Simulation summary

crystal & symmetry & observed & method & remark & result \\
\hline
Cs2ReI4Cl2 & #12 & - & r2SCAN+rVV10 & - & d_NN(Re–Cl) 2.37 Å; d_NN(Re–I) 2.74 Å; d_NN(Cs–Cl) 3.67 Å \\
Na3CoCr3Se8 & #166 & - & r²SCAN & - & ΔH_f -0.90 eV per atom \\
CeBiNSe2 & #129 & - & r2SCAN+rVV10 shifted to the HSE06 gap & - & calculated blueshift of the absorption onset from the bandgap 0.03 eV; lowest photon energy with direct absorption coefficient α_dir ≥ 10 μm⁻¹ 1.31 eV; direct optical absorption coefficient α at λ = 589 nm 58 per μm; ideal solar cell efficiency for a 0.5 μm thick absorber with direct absorption only 30.3 % \\
Ba2BiNbO6 & R-3 & Ba2BiNbO6 (double perovskite, R-3): band gap 2.8 eV (film, 300 K, UV-vis-NIR absorption) & HSE06+D3 & - & calculated energy gap 3.07 eV \\
C9H3I2NO2S & C2/c & - & LDA & doubtful & conduction-band effective mass 4.54 m_0 \\
TbHg(110) (Pm-3m)/GdGaO3(100) (Pnma) stack & - & - & r2SCAN+rVV10 & - & minimum interfacial distance 2.16 Å; interface dipole Δ 0.50 eV \\
TiVO4 & #2 & - & r2SCAN+U & - & ΔH_f -2.86 eV per atom \\
CeBr2Cl6 & #15 & - & r2SCAN+rVV10 & - & elastic stiffness C46 -0.2 GPa \\